Calculated properties

Formula & Symmetry & Case & lab value & Functional & Remark & Result \\
\hline
pyrite-type PtN2 & - & -1.5% [001] uniaxial strain & - & r2SCAN+rVV10 & - & calculated E_gap 1.66 eV \\
Nb2Ti2C3 & C2/m, no. 12 & - & - & r2SCAN & - & B0 220 GPa \\
CrMoB2 & I-4m2, no. 119 & - & - & r2SCAN & - & dNN(B–B) 1.83 angstrom; nearest-neighbour bond length d(Cr–B) 2.19 angstrom; nearest-neighbour bond length d(Mo–B) 2.29 angstrom \\
Y3TaO7 & P-1 & electrons & - & HSE06 + SOC & - & thermoelectric power at 600 K and a carrier density of 1e+18 cm⁻³ -704 uV/K; thermoelectric power at 600 K and a carrier density of 1e+19 cm⁻³ -505 uV/K; thermoelectric power at 600 K and a carrier density of 1e+20 cm⁻³ -307 uV/K; thermoelectric power at 600 K and a carrier density of 1e+21 cm⁻³ -118 uV/K \\
monoclinic WO3 & P21/c, no. 14 & - & - & r2SCAN & no self-trapped carrier was found & self-trapping energy EST for electrons 0.00 eV \\
Ga4Pt2RhBa & R-3m, no. 166 & neutral Ga vacancy defect (Vac_Ga) (13-fold site), 32-atom simulation cell & - & HSE06 & - & near-Fermi-level density of states (DOS, window half-width ≈ 0.4 eV) 0.336 states/eV per atom \\
NbOI2Cl & C2, no. 5 & - & - & r2SCAN+rVV10 & - & effective mass of electrons 5.10 mₑ \\
OsRb3H7 & Fmm2, no. 42 & - & - & HSE06 & - & calculated E_gap 3.87 eV \\
tetragonal InGaSb2(100) [zincblende (110)]/chalcopyrite silver aluminum telluride (110) interface, lattice match 4 & - & - & - & r2SCAN+rVV10 & - & work of separation 0.46 J m-2; minimum distance across the interface 2.62 angstrom; interfacial dipole step Δ_dip -0.19 eV \\
BiInBa3 & C2/m, no. 12 & - & - & r2SCAN+rVV10 & - & colour parameter L* 69; CIE a* 0.00; CIELAB b* 0.00; chroma C* 0.00 \\
calcite-type VBO3 & - & - & net moment = 0.362 μB/atom (from static magnetisation) & r2SCAN+U & - & magnetization 0.52 T \\
C4H12AgNS5 & Cc & - & - & r2SCAN+rVV10 & - & average QTAIM charge of Ag 0.41 e; average QTAIM charge of C 0.22 e; average QTAIM charge of N -1.06 e; average QTAIM charge of H 0.08 e; average QTAIM charge of S -0.24 e \\